TiCo₅Bi in P4/mmm, tetragonal / r²SCAN / E_form 0.07 eV per atom
InMo₃S₃ in P6₃/m, hexagonal / r²SCAN / volumetric mass density 5.69 g/cc
LaRhPtIn₂ in P4/nmm, tetragonal / r²SCAN / Fermi-level DOS including spin-orbit effects 0.53 per eV per atom
TlNpI₆ in C2/m, monoclinic / r2SCAN+rVV10 / cell volume per atom 44.5 Å³ per atom
aluminum (100) [Fm3̄m]/copper cadmium germanium selenide (001) [I4̄2m] junction / r2SCAN+rVV10 (remark: this method failed a lab check: work of separation) / ideal work of separation (W_sep) 0.972 J m-2
Y6C3OS2 in C2/m / r²SCAN / principal EFG component V_zz at the O site -0.42 ×10²¹ V/m² / η of the EFG at O 0.92 / O NQCC (absolute value) 0.261 MHz / highest O NQR frequency 0.070 MHz / principal EFG component V_zz at the S site 0.49 ×10²¹ V/m² / η of the EFG at S 0.70
Ga₂As₂Te₅ in C2/m, monoclinic / r2SCAN+rVV10 / volumetric mass density 6.05 g/cc / E_hull (compound itself excluded from the hull) 102 meV per atom / E_coh 2.85 eV per atom
Cd2Fe3RhO8 in R-3m / r2SCAN+U / volumetric mass density 6.19 g/cc / E_hull (compound itself excluded from the hull) 9 meV per atom
Mg₂SnBr₆ in P3̄1m, trigonal / r2SCAN+rVV10 / principal EFG component V_zz at the Mg site 0.058 ×10²¹ V/m² / η of the EFG at Mg 0.00 / Mg NQCC (absolute value) 0.278 MHz / highest Mg NQR frequency 0.083 MHz / principal EFG component V_zz at the Sn site 2.52 ×10²¹ V/m² / η of the EFG at Sn 0.00
K2SrCdSb2 in Pmc21, electrons / r2SCAN+SOC (remark: The undoped crystal's own electrons and holes change the coefficient by 10 μV/K or more up to 10¹⁸ per cm³ at 900 K, and the second set's often at heavier doping and lower temperature too. Those values hang on the gap, and on giving electrons and holes the same relaxation time. r2SCAN usually makes a gap too narrow. HSE06 gives these bands a gap of 0.73 eV) / (PF/τ)_max (300 K) 1.9 ×10¹⁰ W/(m K² s) / (PF/τ)_max (600 K) 7.7 ×10¹⁰ W/(m K² s) / (PF/τ)_max (900 K) 17 ×10¹⁰ W/(m K² s)
olivine LiMnPO₄ / r2SCAN+U shifted to the HSE06 gap / static refractive index n(0) 1.67 / optical dielectric constant 2.79 / 589 nm refractive index 1.68 / optical anisotropy Δn in the long-wavelength limit 0.007 / optical anisotropy Δn (589 nm) 0.006 / V-number 67 [measured: refractive index 1.669 (lithiophilite, at 589 nm, least principal value), size of the birefringence 0.014 (lithiophilite, at 589 nm, approximate maximum birefringence)]
CsPb(BF4)Cl2 in P-4m2 / r2SCAN shifted to the HSE06 gap+SOC / refractive index at 589 nm (E ⊥ c) 1.86 / refractive index along the c axis at 589 nm 1.63
AgIn4Ga5 in C2 / r²SCAN / E_form 0.05 eV per atom
Ga3AlP2As2 in Fmm2, +1% biaxial strain in the (100) plane / PET-MAD-S 1.6+D3(BJ) (machine-learned potential) / energy relative to the unstrained structure 2.193 meV per atom / average in-plane normal stress (+ tensile, − compressive) 1.601 GPa
MoReS₂Te₂ in P6̄m2, hexagonal / rev-vdW-DF2 / cell volume per atom 21.6 Å³ per atom
Sr4Zr4O11 in P1 / r²SCAN / mean on-site interatomic force constant (IFC) for Sr 97 N/m / mean on-site interatomic force constant (IFC) for Zr 325 N/m / mean on-site interatomic force constant (IFC) for O 157 N/m
Rb2SnF8 in C2/m / r²SCAN / ⟨q_Bader⟩(Rb) 0.93 e / ⟨q_Bader⟩(Sn) 2.81 e / ⟨q_Bader⟩(F) -0.58 e
CaNi₂Ga in P6₃/mmc, hexagonal / r²SCAN / bulk elastic modulus 74 GPa
Ta8W in P-31m / r²SCAN / volumetric mass density 16.94 g/cc / E_hull (compound itself excluded from the hull) 18 meV per atom / E_coh 7.97 eV per atom / D(E_F) 1.09 per eV per atom
Sc5Mo2C7 in Cmmm / r²SCAN / unscreened Drude ħω_p 2.42 eV / lowest bare plasma energy over all polarisations 1.29 eV / lowest-energy plasmon 12.26 eV / solar absorptance of an opaque sample 55 % / visible light transmittance of a 10 nm film 29 % / spectral width of the hyperbolic regime 0.08 eV
Sr₂(OH)₂BrCl in P3m1, trigonal / r²SCAN / m_e* 0.41 m₀
α-quartz SiO2 in P3221, at 12 GPa / r²SCAN / cell volume per atom 10.4 Å³ per atom [measured: SiO2 (P3221) at ambient pressure: volume 12.54 Å³/atom (diffraction)]
BaLaFeO₄ in Pnma, orthorhombic / r2SCAN+U shifted to the HSE06 gap / n (E ∥ a, λ = 589 nm) 2.12 / refractive index n along [010] at λ = 589 nm 2.14 / refractive index along the c axis at 589 nm 2.16
BaLaMnS₄ in Cmcm, orthorhombic / r²SCAN / La NQCC (absolute value) 45.6 MHz / highest La NQR frequency 9.73 MHz / principal EFG component V_zz at the Mn site 2.13 ×10²¹ V/m² / η of the EFG at Mn 0.07 / Mn NQCC (absolute value) 17.0 MHz / highest Mn NQR frequency 5.09 MHz